LaInGeS4 [P2_1, #4] by r2SCAN+rVV10 -> energy spacing of the two uppermost valence bands 0.06 eV
Ag2HgSiTe2Se2 [C2, #5], holes by r2SCAN + spin-orbit coupling (remark: The undoped crystal's own electrons and holes change the coefficient by 10 μV/K or more up to 10¹⁸ per cm³ at 600 K and up to 10¹⁹ at 900 K, and the second set's often at heavier doping and lower temperature too. Those values, of which some even have their sign reversed, hang on the gap, and on giving electrons and holes the same relaxation time. r2SCAN usually makes a gap too narrow. HSE06 gives these bands a gap of 0.88 eV) -> Seebeck coefficient at 300 K and a carrier concentration of 1e+18 cm⁻³ 442 μV/K, Seebeck coefficient at 300 K and a carrier concentration of 1e+19 cm⁻³ 260 μV/K, Seebeck coefficient at 300 K and a carrier concentration of 1e+20 cm⁻³ 146 μV/K, Seebeck coefficient at 300 K and a carrier concentration of 1e+21 cm⁻³ 70 μV/K
RbNaZn2Sb2 [P-3m1, #164] by GAM -> Debye temperature (elastic) 194.4 K
yttrium tetrahydroborate [Fm-3c, #226] by r²SCAN -> average on-site harmonic force constant for yttrium 176 N/m, average on-site harmonic force constant for boron 506 N/m, average on-site harmonic force constant for hydrogen 143 N/m
La2Pd3AuSb4 [P-4m2, #115], 121Sb Mössbauer resonance by r²SCAN -> mean IS (vs. InSb) 0.56 mm/s
InSn2Br5 [I4/mcm, #140] by r2SCAN and r2SCAN+rVV10 (remark: has imaginary modes) -> electronic part of the relative permittivity (ε_el) 6.01, RI 2.45, Δn 0.202, reflectance in the transparent region below the gap 0.177, high-frequency polarizability α_∞ 36.4 Å³ per formula unit, highest polar longitudinal optical phonon frequency 183 1/cm
BaLaCuS3 [Cmcm] by HSE06 -> average volume per atom 25.3 Å^3/atom
Hg2Ge2AsP3 [C2, #5], oxygen incorporated on the arsenic sublattice (O_As), optimal growth conditions for forming the defect by r2SCAN with HSE06 band edges -> defect formation energy ΔH_D,q (q = +1, E_F = E_V) 1.35 eV, defect formation energy ΔH_D,q (q = 0, E_F = E_V) 1.83 eV, defect formation energy ΔH_D,q (q = -1, E_F = E_V) 2.87 eV
SrZnIn [P-6m2, #187] by r²SCAN -> PDOS(E_F) of strontium 4d orbitals per eV per atom of Sr 0.56, PDOS(E_F) of zinc 3d orbitals per eV per atom of Zn 0.006, PDOS(E_F) of indium 5s orbitals per eV per atom of In 0.016, PDOS(E_F) of indium 5p orbitals per eV per atom of In 0.50
tin(II) oxide [R3, #146] by r2SCAN+rVV10 -> density ρ 6.10 g/cm³, atomisation energy per atom 4.49 eV/atom; vs lab value: SnO (P4/nmm): cohesive energy = 837.1 kJ/mol (atomisation enthalpy at 298 K); SnO (black tetragonal, P4/nmm): density = 6.32 g/cm³
Zr4InBi2 [I-42d] by r²SCAN -> zz component of the Zr electric-field-gradient tensor in its principal axis system 3.07 ×10²¹ V/m², quadrupole asymmetry parameter for zirconium 0.83, absolute value of the nuclear quadrupole coupling constant of zirconium 13.1 MHz, highest zero-field quadrupole resonance frequency of the Zr nuclei 3.56 MHz, zz component of the In electric-field-gradient tensor in its principal axis system 0.16 ×10²¹ V/m², quadrupole asymmetry parameter for indium 0.00
HfNiSi [F-43m] by r²SCAN -> rms atomic displacement of hafnium per Cartesian direction at 0 K 0.028 angstrom, rms atomic displacement of nickel per Cartesian direction at 0 K 0.037 angstrom, rms atomic displacement of silicon per Cartesian direction at 0 K 0.045 angstrom
t-CPPD (Ca2P2O7·2H2O) by r²SCAN -> electron Fröhlich coupling constant 2.75, electron polaron binding energy 184 meV, polaron-renormalized electron effective mass 0.95 m_0, Fröhlich α (holes) 11.1, average LO phonon energy 64 meV
Cu3GaAl2Se6 [C2], Si on Ga's site by HSE06 (remark: further charges may be stable) -> (1−/1+) thermodynamic transition level above the valence band edge 1.72 eV, (1−/1+) thermodynamic transition level below the conduction band edge 0.19 eV
K3LiMg2Cl8 [P-3m1, #164] by r2SCAN+rVV10 -> avg. Bader vol. (K) 22.8 Å^3, avg. Bader vol. (Li) 3.6 Å^3, avg. Bader vol. (Mg) 5.8 Å^3, avg. Bader vol. (Cl) 36.3 Å^3
MgHfZrAg, (110) film, about 9 Å thick by HSE06 -> D(E) averaged from about 0.2 eV below to about 0.2 eV above E_F 0.669 states/eV per atom
single-layer Bi2Se3 contacted by Cr(110) by r2SCAN+rVV10 with HSE06 band edges (remark: the sheet didn't stay whole; this method failed a lab check: a barrier's change between two contacts, against spectra) -> hole barrier height 1.516 eV
Cs2PrErSe4 [P2/m] by r2SCAN+rVV10 -> m_e* 0.49 m_0
Sr2PdF6 [Cmce], at 300 K by r²SCAN -> 3rd-order/2nd-order force ratio in percent for thermal displacements with classical statistics 21, Γ_4ph as a percentage of Γ_total for heat-carrying phonons 14, coherence contribution to lattice thermal conductivity in percent 10
Tl3NbS4 [I-43m, #217] by r2SCAN+rVV10 and r2SCAN -> electron Fröhlich coupling constant 2.90, electron polaron binding energy 56 meV, polaron-renormalized electron effective mass 2.3 m_0, Fröhlich α (holes) 2.53, h⁺ polaron binding energy 48 meV, hole-polaron mass m_pol 1.6 m_0
vertical AlOCl/SnSe2 heterostructure of monolayers by r2SCAN+rVV10 with HSE06 band edges -> E_c(AlOCl) - E_c(SnSe2) 3.66 eV
Mg4ZnSe5 [Cmc21], temperature: 900, bands: hse06, carriers: holes, doping: 19 by AMSET without the carriers' screening of phonons (r2SCAN's bands fitted to HSE06's, with spin-orbit coupling) -> p-type carrier mobility at 900 K computed with AMSET 2 cm²/Vs, AMSET hole mobility along the second-best axis at 900 K 2 cm²/Vs, relative contribution of polar optical phonons to hole scattering in the pure crystal at 900 K 93 %, inverse hole lifetime due to polar phonons in the impurity-free crystal at 900 K 390.3 per ps, AMSET-calculated mobility at 900 K for a hole concentration of 10¹⁹ cm⁻³ 2 cm²/Vs, σ (p = 10¹⁹ cm⁻³, 900 K, AMSET) 3 S/cm
RhPtZn2 [Fm-3m, #225] by r²SCAN -> B_0 200 GPa
Sr2Pt2Sn3 [C2/m, #12] by r²SCAN -> L* 79, CIELAB a* -3, b* 4, chroma (C*_ab) 5
perovskite calcium hafnium oxide by r²SCAN -> a-axis lattice thermal conductivity at 300 K (r2SCAN, phonon BTE) 4.47 W/mK, b-axis lattice thermal conductivity at 300 K from the Boltzmann transport equation with r2SCAN 5.04 W/mK, c-axis κ_lat at 300 K from first-principles Boltzmann transport (r²SCAN) 5.24 W/mK, thermal-conductivity-weighted median phonon mean free path at 300 K from r2SCAN BTE calculations 31.3 nm, mean κ_lat at 300 K with no phonon–isotope scattering (r2SCAN phonon BTE) 4.95 W/mK, τ_4ph⁻¹/τ_tot⁻¹ for heat-carrying modes (r2SCAN-BTE, T = 300 K) 10.0 %
rubidium tetracyanoborate [I4_1/a, #88], silicon incorporated on the boron sublattice (Si_B), 1/4 substitution by r2SCAN+rVV10 (remark: doubtful: the cell isn't fully relaxed) -> ΔE_sub 2.66 eV
NdMg12 [I4/mmm, #139] by r²SCAN -> Bader partial charge averaged over Nd sites 1.11 e, Bader partial charge averaged over Mg sites 0.62 e
SNF [P-42_1c, #114], external pressure of 1 GPa by rVV10 -> lowest zone-center optical phonon frequency (negative if imaginary) 54.62 1/cm
fluorite ceric oxide, under uniaxial strain of +0.75% in the [001] direction by r²SCAN (remark: without LO-TO splitting) -> highest optical phonon frequency at Γ 437 1/cm; vs lab value: unstrained CeO2 (fluorite, Fm-3m): highest zone-centre phonon = 465 cm⁻¹
glassy B-N-C (39 at.% N and 13 at.% C, balance B, ρ = 3.109 g/cm³) by r2SCAN+rVV10 (remark: a learned potential made the glass; the glass is under strong stress) -> c_v (harmonic, 100 K) 0.0875 kJ/(kg K), c_v (harmonic, 150 K) 0.230 kJ/(kg K), c_v (harmonic, 200 K) 0.410 kJ/(kg K), c_v (harmonic, 250 K) 0.601 kJ/(kg K), c_v (harmonic, 300 K) 0.783 kJ/(kg K), c_v (harmonic, 400 K) 1.09 kJ/(kg K)
V2Mo2O11 [R-3m, #166] by HSE06 + spin-orbit coupling -> Seebeck coefficient S_a of the undoped material at 900 K -629 μV/K, undoped c-axis Seebeck coefficient at 900 K -551 μV/K
Sr3Cu2Ge4 [C2/m, #12] by r²SCAN -> ω_p 3.27 eV, Fermi-surface rms average of v_F 4.85 ×10⁵ m/s, resistivity–mean free path product (ρλ) 25.2 ×10⁻¹⁶ Ω m², smallest principal plasma frequency 1.78 eV, largest intraband plasma frequency 3.80 eV, product of resistivity and electron mean free path along the most favourable axis 18.0 ×10⁻¹⁶ Ω m²